- Y7LaO12 in C2/c: DFT (r2SCAN) shear modulus G 62.2 GPa, Young modulus 163 GPa, Poisson's coefficient ν 0.31, theoretical density 5.16 g/cm^3, bulk modulus 145 GPa, AU 0.14
- double perovskite IrPr2NaO6: DFT (r2SCAN) shear modulus G 54.8 GPa, Young modulus 143 GPa, Poisson's coefficient ν 0.31, theoretical density 7.49 g/cm^3, bulk modulus 123 GPa, AU 0.37
- Y2Co2GeSiC in Cm: DFT (r2SCAN) shear modulus G 76.7 GPa, Young modulus 190 GPa, Poisson's coefficient ν 0.24, theoretical density 6.19 g/cm^3, bulk modulus 121 GPa, AU 0.56
- RuMgGe2 in Cmcm: DFT (r2SCAN) shear modulus G 70.5 GPa, Young modulus 176 GPa, Poisson's coefficient ν 0.25, theoretical density 7.07 g/cm^3, bulk modulus 114 GPa, AU 0.74
- C12H34Gd2N2O26P4 in P-1: r2SCAN+rVV10 shear modulus G 16.0 GPa, Young modulus 41.0 GPa, Poisson's coefficient ν 0.28, theoretical density 2.39 g/cm^3, bulk modulus 30.4 GPa, AU 1.2
- KSn(C2O4)F in P21/c: r2SCAN+rVV10 shear modulus G 12 GPa, Young modulus 30 GPa
- Mg17YCa in R3m: DFT (r2SCAN) shear modulus G 27.5 GPa, Young modulus 66.5 GPa, Poisson's coefficient ν 0.21, theoretical density 1.94 g/cm^3, bulk modulus 38.3 GPa, AU 0.07
- IrCaSi3 in I4mm: DFT (r2SCAN) shear modulus G 47 GPa, Young modulus 124 GPa
- CrBa5N5 in C2/m: r2SCAN+rVV10 shear modulus G 18.0 GPa, Young modulus 46.6 GPa, Poisson's coefficient ν 0.29, theoretical density 5.00 g/cm^3, bulk modulus 35.7 GPa, AU 1.9
- rutile CrO2 in P42/mnm: r2SCAN+U shear modulus G 118 GPa, Young modulus 306 GPa, Poisson's coefficient ν 0.29, theoretical density 4.90 g/cm^3, bulk modulus 242 GPa, AU 2.1; vs measured: density 4.9 g/cm³, bulk modulus 235 GPa (powder, high-pressure X-ray diffraction)
- CaMnS2O8 in C2/m: r2SCAN+U shear modulus G 32.6 GPa, Young modulus 82.5 GPa, Poisson's coefficient ν 0.26, theoretical density 3.07 g/cm^3, bulk modulus 54.2 GPa, AU 0.99
- ordered AgIn0.5Al0.5Se2 in I-4: r2SCAN+rVV10 shear modulus G 13.6 GPa, Young modulus 37.9 GPa, Poisson's coefficient ν 0.39, theoretical density 5.40 g/cm^3, bulk modulus 56.7 GPa, AU 0.69